Calculated properties

| compound | symmetry | case | theory | remark | volume [Å³/atom] | experiment |
|---|---|---|---|---|---|---|
| C5H7N3OS2 | P-1 | - | r²SCAN+rVV10 | - | 10.2 | volume = 10.95 Å³/atom (293 K, diffraction) |
| CuPSe3 | R-3 | - | r²SCAN+rVV10 | - | 21.7 | - |
| intermetallic Ta4NiGa | P4/mcc | - | r²SCAN | - | 16.2 | - |
| Mg2Cd3S4Se | Imm2 | - | PET-OMat-S (machine-learned potential) | - | 25.6 | - |
| rubidium lithium vanadium sulfide (Rb2LiVS4) | Fddd | - | r²SCAN+rVV10 | - | 27.1 | volume = 27.53 Å³/atom (diffraction) |
| thallium copper palladium bromide (Tl3Cu2PdBr8) | P-3m1 | - | r²SCAN+U+rVV10 | - | 29.2 | - |
| intermetallic Ni7Pd2 | P-62m | - | HSE06 | doubtful: the cell isn't fully relaxed | 12.8 | - |
| scandium platinum boride (Sc2Pt6B) | R-3m | - | r²SCAN | - | 15.2 | - |
| Rh2GeS5 | P-1 | - | r²SCAN+rVV10 | - | 18.0 | - |
| yttrium scandium indium nitride (Y2ScInN4) | P4mm | +2% equibiaxial strain in (001) | SCAN | - | 13.8 | - |
| radium cerium osmium oxide (Ra2CeOsO6) | R-3m | - | r²SCAN | - | 16.4 | - |
| PbSi4C5 | I-4 | - | GFN1-xTB (tight binding) | - | 12.1 | - |
| thallium mercury technetium chloride (TlHg2TcCl8) | P-1 | - | r²SCAN+rVV10 | - | 25.8 | - |
| HfV2C2N | P3m1 | - | PET-OMat-S (machine-learned potential) | - | 10.1 | - |
| magnesium cadmium zinc oxide (Mg2CdZnO4) | P-4m2 | at a pressure of 4 GPa | PET-OMat-S (machine-learned potential) | - | 12.9 | - |
| ordered ScTe0.5S0.5 | R3m | +1% equibiaxial strain in (11-20) | PET-OMat-S (machine-learned potential) | - | 21.6 | - |
| BaMn(SeO4)2 | R-3 | - | r²SCAN+U | - | 14.2 | - |
| Pd3AgAu12 | P4/mmm | - | r²SCAN | - | 17.0 | - |
| Cs2AgBiCl6 double perovskite | Fm-3m | - | GGA-PBE | - | 32.9 | volume = 31.43 Å³/atom (293 K, diffraction) |
| HfNi2Ga | Immm | - | HISS | - | 13.6 | HfNi2Ga (Fm-3m): volume = 13.81 Å³/atom (diffraction) |
| Rb2TiTeSe2 | Cmcm | - | r²SCAN+rVV10 | - | 33.0 | - |
| sodium yttrium bismuth oxide (Na2YBiO4) | P2/m | at a pressure of 5 GPa | rev-vdW-DF2 | - | 13.7 | - |
| chromium(II) fluoride (CrF2) | P4_2/mnm | - | r²SCAN+U | - | 13.9 | CrF2 (P21/c): volume = 12.96 Å³/atom (diffraction) |
| CdZn2PBr3 | Pm | - | r²SCAN+rVV10 | - | 27.0 | - |
| ScIn5Al6O18 | Pmc21 | - | HSE06 | - | 9.7 | - |
| TiTa2Ge6 | C222 | - | GGA-PBEsol | - | 15.7 | - |
| Zn3Sb2P4 | R-3m | - | r²SCAN+rVV10 | - | 23.2 | - |
| Ti2PSb | P63/mmc | - | LAK | - | 18.5 | - |
| La2Zr2O7 | Fd-3m | at 6 GPa | vdW-DF-cx | - | 13.7 | La2Zr2O7 (Fd-3m) at ambient pressure: volume = 14.26 Å³/atom (diffraction) |
| FeB-type YPt | - | - | HSEsol | - | 21.4 | - |
| TeSe | P63/mmc | - | GGA-PBEsol | - | 24.9 | - |
| barium radium telluride (BaRaTe6) | P-4 | - | r²SCAN | - | 37.2 | - |